Simulation summary

monoclinic MgO<sub>10</sub>P<sub>2</sub>Ti<sub>2</sub> (P2<sub>1</sub>/c) was studied in DFT (r2SCAN), where its dω/dP of the highest-frequency phonon equals 5.3 cm-1/GPa, its mode gamma of the highest-energy phonon equals 0.49 and its elastic bulk modulus equals 107 GPa. Within r²SCAN+SOC, tetragonal Fe<sub>5</sub>Ir<sub>4</sub>Ni (P4/mmm) is found to have a magnetocrystalline anisotropy (MCA) of 1.3 meV per magnetic atom. monoclinic O<sub>3</sub>Ra<sub>2</sub>Rb<sub>2</sub> (C2/m) was studied in DFT (PBEsol) (remark: doubtful), where its mean clamped-ion dielectric constant equals 4.211 and its direction-averaged n(0) equals 2.052. Within r²SCAN+rVV10, tetragonal Ba<sub>5</sub>O<sub>2</sub>Sb<sub>2</sub> (P4/mmm) is found to have a crystal density of 5.36 g/cm³, an energy above the convex hull of competing phases of 42 meV atom⁻¹ and a cohesive energy (E<sub>coh</sub>) of 4.49 eV/atom. orthorhombic Ni<sub>5</sub>Ru (Amm2) was studied in DFT (r2SCAN), where its magnetization M equals 0.80 μB per atom. Al2Si2O5(OH)4 (P1) was studied in r²SCAN+rVV10, where its volume per atom equals 9.5 Å3/atom. In the lab, it shows a volume of 9.67 Å³/atom (2 K, diffraction). Within DFT (PBEsol), trigonal Be<sub>7</sub>MgS<sub>5</sub>Se<sub>3</sub> (P3m1) is found to have a formation enthalpy of -0.99 eV/atom. Within r²SCAN+U, α-PbO2-type manganese difluoride is found to have a magnetization M of 0.00 μB per atom. Within r²SCAN+rVV10 with HSE06 band edges, the S<sub>Sb</sub> defect in kermesite (antimony oxysulfide) (site 2i at 0.01 0.16 0.13, in the growth that favours it most) is found to have a formation energy at the VBM for charge state -1 of 4.17 eV. hexagonal LaP<sub>3</sub>Zn<sub>3</sub> (P6<sub>3</sub>/mmc) was studied in DFT (r2SCAN), where its EFG V<sub>zz</sub> (La) equals 2.65 ×10²¹ V/m², its η<sub>Q</sub>(La) equals 0.00, its magnitude of the La quadrupole coupling constant equals 13.2 MHz and its La NQR frequency ν<sub>NQR</sub> (highest line) equals 2.83 MHz. Within DFT (r2SCAN), tetragonal InSnY<sub>2</sub> (P4/mmm) is found to have a NN Y–In separation of 3.30 Å and a NN Y–Sn separation of 3.30 Å. The Te<sub>Ga</sub> defect in tetragonal Ga<sub>2</sub>Se<sub>2</sub>Te (I4<sub>1</sub>md) (in the growth that favours it most) was studied in r²SCAN+rVV10 with HSE06 band edges (remark: further charges may be stable; From another starting structure this defect rearranged the whole cell, so a lower form exists, its energies are upper limits, and its levels may be wrong), where its defect formation enthalpy with the Fermi energy at midgap equals 1.59 eV.